Compound, Symmetry, Case, Method, Remark, Result, measured
ReMgYb2O6, P21/c, -, r²SCAN, -, Drude plasma frequency 0.64 eV; rms band velocity at the Fermi level 0.56 ×10⁵ m/s; interconnect figure of merit ρλ 75.6 ×10⁻¹⁶ Ω m²; lowest free-carrier plasma energy 0.37 eV; maximum plasma energy ħω_p 0.84 eV; ρ0λ along the best axis 45.3 ×10⁻¹⁶ Ω m², -
Al7Au2Y3, R-3m, -, r²SCAN, -, density of states at the Fermi level with spin-orbit coupling 0.35 per eV per atom, -
"In0.1875Al0.625Ga0.1875P/Al0.125Ga0.875As0.25P0.75 interface, pseudomorphic on GaP(001)", -, -, HSE06 + SOC, -, conduction-band edge of Al0.125Ga0.875As0.25P0.75 above that of In0.1875Al0.625Ga0.1875P 0.348 eV; valence-band edge of In0.1875Al0.625Ga0.1875P above that of Al0.125Ga0.875As0.25P0.75 -0.414 eV; calculated Eg(In0.1875Al0.625Ga0.1875P) 2.070 eV; calculated Eg(Al0.125Ga0.875As0.25P0.75) 2.004 eV, -
crystalline Ta3TiN4 in contact with a-ZrO2, -, -, r²SCAN, a learned potential made the glass, vacuum work function of the separated metal slab 4.664 eV; unrelaxed interfacial separation energy per unit area 1.287 J/m², -
δ-lithium aluminate, -, -, r²SCAN, -, bulk elastic modulus 171 GPa, -
Ti4GeN2S, P-6m2, -, r²SCAN, -, bulk elastic modulus 184 GPa, -
CuAu-I ordered GaInAs2, -, "complex formed by In-site Si and Ga-site Zn (Si_In–Zn_Ga), ordered alloy", r²SCAN, -, "E_bind (Si_In⁺ + Zn_Ga⁻ ⇌ (Si_In-Zn_Ga)⁰, positive means attraction) 0.28 eV", -
ZnPdSr4, C2/c, -, r²SCAN, -, mean Bader effective charge QB of Sr 1.06 e; mean Bader effective charge QB of Pd -2.41 e; mean Bader effective charge QB of Zn -1.83 e, -
LaSiF7, P21/m, -, r2SCAN shifted to the HSE06 gap, -, nb(589 nm) 1.43; refractive index at 589 nm at 34° to the c axis 1.43; refractive index for 589 nm light polarised at an angle of 46° to the a-axis 1.44, -
In5AgSe8, P-42m, 600 K, r2SCAN+rVV10, -, median speed of heat-carrying phonons along the lowest-κ direction 1.1 km s⁻¹; τ_median of heat carriers along the axis of smallest κ 28 ps, -
TaNbO5, Cc, -, r²SCAN, signs depend on the cell's orientation, 11 component of the linear electro-optic tensor r -17.4 pm/V; 33 component of the linear electro-optic tensor r 9.38 pm/V; 42 component of the linear electro-optic tensor r 8.33 pm/V; 62 component of the linear electro-optic tensor r -8.14 pm/V; 23 component of the linear electro-optic tensor r 4.69 pm/V; 51 component of the linear electro-optic tensor r 3.61 pm/V, -
Ir4CaB4, P42/n, -, r²SCAN, -, intensity reflection coefficient at 450 nm 44 %; intensity reflection coefficient at 550 nm 46 %; intensity reflection coefficient at 633 nm 44 %; intensity reflection coefficient at 650 nm 44 %, -
Al3Ni in contact with a-ZrO2, -, -, r2SCAN with HSE06 band edges, a learned potential made the glass; doubtful, hole barrier height 4.254 eV, -
Ca3BaO4, Pm-3m, -, HSE06, -, E_form -2.76 eV atom⁻¹, -
Li4Ca2MgSi2N6, C2/m, -, r²SCAN, -, 44 component of the elastic stiffness tensor in Voigt notation 104 GPa; 55 component of the elastic stiffness tensor in Voigt notation 112 GPa; 66 component of the elastic stiffness tensor in Voigt notation 88.3 GPa; 15 component of the elastic stiffness tensor in Voigt notation 51.4 GPa; 25 component of the elastic stiffness tensor in Voigt notation -16.0 GPa; 35 component of the elastic stiffness tensor in Voigt notation 38.3 GPa, -
MgAl2O4 (100) [Fd-3m]/Sr3Sn2O7 (100) [Cmcm] interface, -, -, r2SCAN+rVV10, -, shortest nearest-neighbor distance across the interface 1.79 Å, -
Sn2AuHf6, P-62m, -, r²SCAN, -, electronic DOS at the Fermi energy 0.60 per eV per atom, -
Ga2In2Au, P4/mbm, -, r²SCAN, -, width of the hyperbolic frequency range 0.00 eV; mean imaginary part of the interband dielectric function from 800 to 2500 nm 67, -
Nb5Sc, Cmmm, -, r²SCAN, -, unscreened free-carrier plasma energy ħω_p 5.09 eV; smallest eigenvalue of the unscreened plasma frequency tensor 4.01 eV; energy of the lowest plasmon mode 10.21 eV; −ε1/ε2 at 633 nm 0.47; solar energy absorption of an opaque layer 32 %; luminous transmittance of a 10 nm thick film 26 %, -
powellite (calcium molybdate), -, -, r²SCAN, -, calculated Eg (direct) 3.81 eV, "band gap 3.87 eV (powder, optical band gap)"
Ga5MnV, Cmmm, -, r²SCAN, -, V-3d N(EF) per eV per V atom 0.59; Mn-3d N(EF) per eV per Mn atom 0.37; Ga-4s N(EF) per eV per Ga atom 0.023; Ga-4p N(EF) per eV per Ga atom 0.12, -
hilgardite-1A (Ca2B5O9Cl·H2O), P1, valence-band holes, r2SCAN + SOC, -, "S (900 K, doping 1e+18 cm⁻³) 795 uV/K; S (900 K, doping 1e+19 cm⁻³) 596 uV/K; S (900 K, doping 1e+20 cm⁻³) 398 uV/K; S (900 K, doping 1e+21 cm⁻³) 195 uV/K", -
AuAgS2, P21/c, "neutral Au-site vacancy (V_Au), 32-atom host supercell, chemical potentials taken from the elemental phases", MACE-MPA-0+D3(BJ) (machine-learned potential), -, energy of formation 1.93 eV, -
Au4PtBa, Cmmm, -, SevenNet-0 (machine-learned potential), -, lowest zone-centre optic mode frequency (negative when imaginary) 19.83 1/cm, -
RhNiBaSb2, I-4m2, -, r²SCAN, -, unscreened free-carrier plasma energy ħω_p 4.08 eV; smallest eigenvalue of the unscreened plasma frequency tensor 3.69 eV; energy of the lowest plasmon mode 12.40 eV; −ε1/ε2 at 633 nm 0.06; solar energy absorption of an opaque layer 48 %; luminous transmittance of a 10 nm thick film 42 %, -
aluminum nitride (AlN), -, complex formed by Al-site Ge and Al-site Si (Ge_Al–Si_Al), PBE0, -, "E_bind (Ge_Al⁺ + Si_Al⁺ ⇌ (Ge_Al-Si_Al)²⁺, positive means attraction) -0.58 eV; E_bind (Ge_Al⁻ + Si_Al⁺ ⇌ (Ge_Al-Si_Al)⁰, positive means attraction) 0.80 eV; E_bind (Ge_Al⁻ + Si_Al⁻ ⇌ (Ge_Al-Si_Al)²⁻, positive means attraction) 1.13 eV", -
CoTa4Si, I422, -, vdW-DF-C09, doubtful: it includes the strain energy of another functional's geometry, enthalpy of mixing ΔH_mix from the I4/mcm end members Ta2Si and Ta2Co -32.02 meV per atom, -
La5Sb2, C2/c, -, r2SCAN+rVV10, -, average volume per atom 34.5 Å³ per atom, -
Bi2AlY5, Pbam, -, r2SCAN+rVV10, -, dNN(Y–Al) 2.89 Å; dNN(Y–Bi) 3.21 Å, -
thallium metaphosphate (TlPO3), P21/c, "(001)-oriented surface, slab thickness = 6.0 Å", HSE12s, -, surface electron affinity χ 2.42 eV, -
Zn2SrO3, Cmmm, -, HSE06, -, calculated energy gap 1.79 eV, -
VSF3, P21/c, -, r2SCAN+U, -, S quadrupolar coupling constant CQ (absolute value) 42.6 MHz; highest nuclear quadrupole resonance frequency of sulfur 21.6 MHz, -